Fe₄AlGe in Pmc2₁, no. 26 was studied in r²SCAN, where its quadrupole coupling size (Ge) equals 15.5 MHz and its highest NQR line (Ge) equals 2.56 MHz.
CeTe2 in P4/nmm was studied in r²SCAN+rVV10, where its energy of formation equals -1.51 eV/atom.
Within r²SCAN with spin–orbit coupling, free holes in SrGe₆N₈ in Imm2, no. 44 is found to have a highest power factor over relaxation time (300 K) of 18 ×10¹⁰ W/(m K² s), a highest power factor over relaxation time (600 K) of 25 ×10¹⁰ W/(m K² s) and a highest power factor over relaxation time (900 K) of 25 ×10¹⁰ W/(m K² s).
Within r²SCAN, Zn₂VO₃(PO₄) in Cm, no. 8 is found to have a highest polar longitudinal frequency of 1133 cm-1.
Fr2Fe3F8 in C2/m was studied in HSE06, where its sizes of the largest moments within atomic spheres (Fe) equals 3.50 μB.
the InAlAs₂ (110)/PdSn interface was studied in r²SCAN, where its interface energy equals 0.67 J/m².
Within r²SCAN, SrRh₂Al₃ in Cmcm, no. 63 is found to have a mean Bader basin volume (Sr) of 19.8 Å³, a mean Bader basin volume (Rh) of 29.9 Å³ and a mean Bader basin volume (Al) of 11.3 Å³.
HgBr₂ (mercury dibromide) in Cmc2₁, no. 36 was studied in r²SCAN+rVV10, where its electron mass (along c) equals 0.33 m_e, its electron mass (along b) equals 0.36 m_e and its electron mass (along a) equals 0.53 m_e.
Within G0W0 from r²SCAN, CaBi₃O₇ in Pnma, no. 62 is found to have a narrowing of the bands at the Fermi level by G0W0 from r2SCAN of -11 %, an occupied bandwidth by G0W0 from r2SCAN of 5.84 eV and a quasiparticle weight Z at the Fermi level by G0W0 from r2SCAN of 0.552.
Within r²SCAN, CuScTeO₆ in P4₂nm, no. 102 is found to have a Curie Weiss temperature of -80 K.
Experimentally, CaGa2Se4 (Fddd) has a volume of 25.00 Å³/atom (diffraction). Within r²SCAN, CaGa₂Se₄ (calcium selenogallate) in Fddd, no. 70 is found to have a volume of 25.5 Å³/atom.
Within r²SCAN, Ca₂Pd₅Si₃ in Ibam, no. 72 is found to have a states at the Fermi level of 0.38 per eV per atom.